Calculated properties

Task: estimate the GGA-PBEsol result for hieratite (K2SiF6) (pressurized to 9 GPa).
Answer: lowest zone-center optical phonon frequency (negative if imaginary) 139.4 cm⁻¹, lattice thermal conductivity at room temperature, averaged over x, y and z 4.263 W/m·K and isotopically pure lattice thermal conductivity κ_pure at room temperature, averaged over x, y and z 4.284 W/m·K

Task: estimate the r2SCAN+rVV10 result for LiAgTe in F-43m.
Answer: density 5.70 g/cm3 and energy of cohesion 3.04 eV/atom

Q: What does HSE06+D3 give for rhombohedral Bi2GeTe4 in R-3m, no. 166?
A: The cell volume per atom is 30.2 Å³/atom.
Experiment gives it a volume of 29.61 Å³/atom (diffraction).

Task: estimate the r²SCAN result for orthorhombic SrRhPt in Imma, no. 74.
Answer: density 11.03 g/cm3, formation energy ΔE_cp relative to the most competing phases -52 meV/atom, energy of cohesion 4.97 eV/atom and total DOS at the Fermi energy 0.50 per eV per atom